{"compound": "Cs₃O₇U₂", "space_group": "Cmcm", "method": "r2SCAN+U", "spacing between the uppermost valence band and the next one of like spin [eV]": 0.00, "depth of the opposite-spin valence-band top below the VBM [eV]": 0.71}
{"compound": "KBrO3", "space_group": "R3m", "measured": "refractive index 1.678 (powder, at 589 nm, in the basal plane, grain immersion), refractive index 1.54 (rhombohedral, single crystal, at 589 nm, along c)", "method": "r2SCAN", "n (E ⊥ c)": 1.703, "refractive index nc (E ∥ c)": 1.571}
{"compound": "double perovskite Ba₂O₆SbY", "method": "r2SCAN0", "theoretical direct band gap [eV]": 6.992}
{"compound": "Cs2LiSb", "space_group": "Cmcm", "system": "(010) surface, 8.7 Å film", "method": "SG4", "surface ionization energy [eV]": 1.38}
{"compound": "La₂O₄Sr", "space_group": "Fd3̄m", "system": "Mg-on-La substitution", "method": "r2SCAN with HSE06 band edges", "remark": "further charges may be stable", "zero-phonon line energy E_ZPL for capture of an electron by the defect with charge 0 [eV]": 3.99, "lattice relaxation energy for electron capture by the 0 charge state [eV]": 1.08, "avg. phonon energy (e⁻ capture at q = 0) [meV]": 43, "HR factor S, lower limit (e⁻ capture, charge state 0)": 25.3, "classical electron capture barrier for charge state 0 [eV]": 1.95, "free-to-bound emission peak (radiative electron capture, initial q = 0) [eV]": 2.91}
{"compound": "cubic Laves phase LaRu₂", "method": "r2SCAN", "plasma frequency [eV]": 3.17, "rms electron group velocity at EF [×10⁵ m/s]": 2.58, "ρ·λ [×10⁻¹⁶ Ω m²]": 14.2}
{"compound": "HIn₂S₆Ta₃", "space_group": "P3̄c1", "method": "r2SCAN+rVV10", "theoretical bandgap energy [eV]": 0.00}
{"compound": "La₄O₁₂Ti₃", "space_group": "R3̄", "system": "at 12 GPa", "measured": "La4O12Ti3 (R-3) at ambient pressure: volume 12.33 Å³/atom (diffraction)", "method": "PBEsol", "mean atomic volume [Å³/atom]": 11.3}
{"compound": "Ra2AsI", "space_group": "R-3m", "method": "PBEsol", "remark": "without LO-TO splitting", "highest-frequency Γ mode without LO–TO splitting [1/cm]": 127}
{"compound": "CaMn₂MoO₁₂Ra₄", "space_group": "R3m", "method": "r2SCAN+U", "electron effective mass in the ab plane [mₑ]": 5.1, "effective electron mass in the c direction [mₑ]": 46}
{"compound": "NSnZr₆", "space_group": "R3̄", "method": "r2SCAN", "formation energy per atom [eV per atom]": -0.68}
{"compound": "Cu₂Pt₃Zn₄", "space_group": "C2/m", "method": "r2SCAN", "density of states at the Fermi level with spin-orbit coupling [per eV per atom]": 0.30, "E_coh (SOC) [eV per atom]": 3.62}
{"compound": "AlCu₅Pt₄", "space_group": "P1̄", "method": "r2SCAN", "ħω_p (intraband, unscreened) [eV]": 5.82, "minimum unscreened plasma energy over polarizations [eV]": 5.32, "Q_LSP (−ε′/ε″) at 633 nm": 0.24, "percentage of solar radiation absorbed by an opaque slab [%]": 35, "daylight transmittance of a 10 nm film [%]": 23, "width of the photon-energy range with hyperbolic dispersion [eV]": 0.00}
{"compound": "Pd4CuGaAs", "space_group": "P4/mmm", "method": "r2SCAN-L", "formation energy per atom [eV per atom]": -0.38}
{"compound": "CdS₂Se₄Zn₅", "space_group": "P31m", "method": "SevenNet-l3i5 (machine-learned potential)", "single-crystal elastic constant C44 [GPa]": 18.44, "highest Γ-point phonon frequency of the simulation cell [1/cm]": 274.3, "Poisson's ratio (Hill)": 0.337, "longitudinal sound velocity vl (polycrystalline) [km/s]": 4.242, "polycrystalline transverse sound velocity [km/s]": 2.101, "Debye temperature from elastic wave velocities [K]": 245.3}
{"compound": "Cu₃NbS₂Se₂", "space_group": "Cmm2", "system": "missing Cu atom, 2a (0, 0, 0)", "method": "r2SCAN with HSE06 band edges", "acceptor ionization energy (0/−) [eV]": 0.21, "E_CBM - E(0/−) [eV]": 2.11}
{"compound": "In₄S₈Sn", "space_group": "R3m", "system": "electron carriers", "method": "HSE06+SOC", "S (900 K, doping 1e+18 cm⁻³) [μV K⁻¹]": -406, "S (900 K, doping 1e+19 cm⁻³) [μV K⁻¹]": -218, "S (900 K, doping 1e+20 cm⁻³) [μV K⁻¹]": -79}
{"compound": "LaCu3Zn2", "space_group": "Cmmm", "method": "r2SCAN", "450 nm reflectance [%]": 48, "550 nm reflectance [%]": 59, "633 nm reflectance [%]": 72, "650 nm reflectance [%]": 75}
{"compound": "C₂₀H₁₈F₈I₂N₄O₂", "space_group": "P1̄", "method": "r2SCAN+rVV10", "distance between the nearest carbon and iodine atoms [Å]": 2.19}
{"compound": "MgZn12", "space_group": "I4/mmm", "method": "r2SCAN", "Zn 3d projected DOS at the Fermi level (states/eV per Zn atom)": 0.007}
{"compound": "ordered Cs₀.₅Rb₀.₅Te", "space_group": "Pmc2₁", "system": "(001) in-plane biaxial strain of +2%", "method": "PET-OMat-S+D3(BJ) (machine-learned potential)", "ΔE vs. the undeformed cell [meV per atom]": 2.232, "average in-plane normal stress (+ tensile, − compressive) [GPa]": 0.402}
{"compound": "GaBrF", "space_group": "P-1", "method": "B3LYP", "theoretical bandgap energy [eV]": 3.96}
{"compound": "MgMn₃NiO₈", "space_group": "R3̄m", "system": "at 300 kelvin", "method": "r2SCAN+U", "median speed of heat-carrying phonons along the highest-κ direction [km/s]": 3.8, "median lifetime of heat-carrying phonons along the direction of highest thermal conductivity [ps]": 12}
{"compound": "FeCo2Ni5", "space_group": "Pbam", "method": "r2SCAN", "formation energy per atom [eV per atom]": -0.03}
{"compound": "AuCu₂Pd", "space_group": "Pmmn", "method": "r2SCAN", "Pd 4d projected DOS at the Fermi level (states/eV per Pd atom)": 0.23, "Cu 3d projected DOS at the Fermi level (states/eV per Cu atom)": 0.11, "Au 5d projected DOS at the Fermi level (states/eV per Au atom)": 0.064}
{"compound": "alpha-B₁₂H₁₂Na₂", "system": "p-type conduction", "method": "r2SCAN+SOC", "remark": "The holes are so heavy that they may hop rather than move in bands, which the calculation assumes", "S (300 K, doping 1e+18 cm⁻³) [μV K⁻¹]": 800, "S (300 K, doping 1e+19 cm⁻³) [μV K⁻¹]": 601, "S (300 K, doping 1e+20 cm⁻³) [μV K⁻¹]": 403, "S (300 K, doping 1e+21 cm⁻³) [μV K⁻¹]": 205}
{"compound": "O₄SnTi", "space_group": "I4₁md", "method": "r2SCAN", "O 2p electron count per atom (filled states)": 5.0, "VBM-referenced center of mass of the occupied O 2p partial DOS [eV]": -2.60}
{"compound": "ordered Cd₀.₆Zn₀.₄Se₀.₄Te₀.₆", "space_group": "R3m", "system": "(0001) in-plane biaxial strain of +1.5%", "method": "Stillinger-Weber (force field)", "lowest zone-center optical phonon frequency (negative if imaginary) [1/cm]": 34.01}
{"compound": "GaO₁₂Ti₃Tl₉", "space_group": "Pm", "method": "derived from HSE06, and from the study of doping limits (r2SCAN, against HSE06's band edges)", "energy difference between the n-type and p-type doping limits [eV]": 0.36}
{"compound": "C₁₂H₁₈ClNO₂", "space_group": "P2₁", "method": "r2SCAN+rVV10", "unsigned quadrupole coupling constant (QCC) of Cl [MHz]": 6.04, "highest nuclear quadrupole resonance frequency of chlorine [MHz]": 3.17}
{"compound": "Ba6Te3SeS2", "space_group": "C2/m", "system": "S vacancy", "method": "r2SCAN+rVV10 with HSE06 band edges", "remark": "further charges may be stable", "zero-phonon line energy E_ZPL for capture of an electron by the defect with charge +2 [eV]": 1.30, "lattice relaxation energy for electron capture by the +2 charge state [eV]": 0.39, "avg. phonon energy (e⁻ capture at q = +2) [meV]": 13, "HR factor S, lower limit (e⁻ capture, charge state +2)": 30.5, "classical electron capture barrier for charge state +2 [eV]": 0.52, "free-to-bound emission peak (radiative electron capture, initial q = +2) [eV]": 0.90}
{"compound": "Ca₄Pd₅Sc", "space_group": "P4/mmm", "method": "r2SCAN", "remark": "metallic, and in good metals electrons carry most of the heat", "bulk modulus divided by modulus of rigidity": 2.58, "longitudinal acoustic velocity [km/s]": 4.19, "transverse wave speed cT [km/s]": 2.12, "Debye sound velocity vD [km/s]": 2.37, "Debye characteristic temperature [K]": 257, "κph,min [W/mK]": 0.62}